Computed values

We ran r2SCAN+U on β-UNiO4 and found that its volume is 12.1 Å³ per atom. We ran optB86b-vdW on rhombohedral Hg3Te2Br2 (R32, #155) and found that its volume is 32.9 Å³ per atom. Measurements on Hg3Te2Br2 (I213) find a volume of 31.01 Å³/atom (diffraction). We ran DFT-PBE on beta-cristobalite-type germanium dioxide (I-42d, #122) and found that its volume is 16.8 Å³ per atom. In experiments on GeO2 (P42/mnm), the volume is 9.21 Å³/atom (diffraction). We ran r2SCAN+rVV10 on tetragonal GaRh2NaAs (I4mm, #107) and found that its volume is 17.4 Å³ per atom. When monoclinic AlGaLu2O6 (P21/c, #14) is calculated with DFT-r2SCAN, the volume is 10.3 Å³ per atom. When B3 zinc oxide (pressure: 3 GPa) is calculated with CHGNet 0.3.0 (machine-learned potential), the volume is 12.1 Å³ per atom. Measurements on ZnO (P63mc) at ambient pressure find a volume of 11.90 Å³/atom (298 K, diffraction). We ran BLYP on α′-InAg3 (Pm-3m, #221) and found that its volume is 20.9 Å³ per atom. Experimentally, it has a volume of 17.79 Å³/atom (diffraction). We ran DFT-r2SCAN on monoclinic CoNaS2 (C2/c, #15) and found that its volume is 20.5 Å³ per atom. When trigonal Sn2RhCsS6 (P-31m, #162) is calculated with DFT-PBE, the volume is 30.7 Å³ per atom. We ran DFT-PBE on BaS2 (C2/c) and found that its volume is 30.0 Å³ per atom. Experiment gives it a volume of 29.04 Å³/atom (diffraction). When orthorhombic GeSiO4 (Cmmm, #65) is calculated with SevenNet-l3i5 (machine-learned potential), the volume is 8.8 Å³ per atom. We ran r2SCAN+U on tetragonal CrMnCuO4 (P4122, #91) and found that its volume is 10.3 Å³ per atom. We ran GFN1-xTB (tight binding) on titanium dioxide-B and found that its volume is 10.6 Å³ per atom. Experimentally, TiO2 (P42/mnm) has a volume of 10.40 Å³/atom (diffraction). We ran SevenNet-l3i5 (machine-learned potential) on alpha-diplatinum silicide (pressure: 3 GPa) (remark: doubtful: this method may have relaxed the cell to another structure than the given one) and found that its volume is 15.6 Å³ per atom. Experiment gives Pt2Si (I4/mmm) at ambient pressure a volume of 15.49 Å³/atom (diffraction). We ran r2SCAN+U+rVV10 on RbCoCl4 (C2/c) and found that its volume is 24.5 Å³ per atom. When trigonal SiGe (P-3m1, #164) ((0001) biaxial strain, ε = +3%) is calculated with Tersoff (force field), the volume is 22.3 Å³ per atom. When trigonal PdRb2C2 (P-3m1, #164) is calculated with PET-OMat-S (machine-learned potential), the volume is 27.4 Å³ per atom. Experiment gives it a volume of 26.30 Å³/atom (diffraction). We ran DFT-PBEsol on cubic Rh3ScB (Pm-3m, #221) and found that its volume is 13.5 Å³ per atom. In experiments on it, the volume is 13.56 Å³/atom (diffraction). When tetragonal Rh2LaGe2 (I4/mmm, #139) is calculated with DFT-PBE, the volume is 19.0 Å³ per atom. When hexagonal AlTi2N (P63/mmc, #194) is calculated with DFT-PBEsol, the volume is 12.9 Å³ per atom. When Lu6AlGaO12 (R-3) is calculated with DFT (LDA), the volume is 12.2 Å³ per atom. We ran DFT-r2SCAN on tetragonal ThBiGdO2 (I4mm, #107) and found that its volume is 20.7 Å³ per atom. When B3 beryllium sulfide (-0.5% axial strain in the [110] direction) is calculated with rSCAN, the volume is 14.4 Å³ per atom. When Tl2TeSe4 (Pmn21) is calculated with r2SCAN+rVV10, the volume is 29.6 Å³ per atom.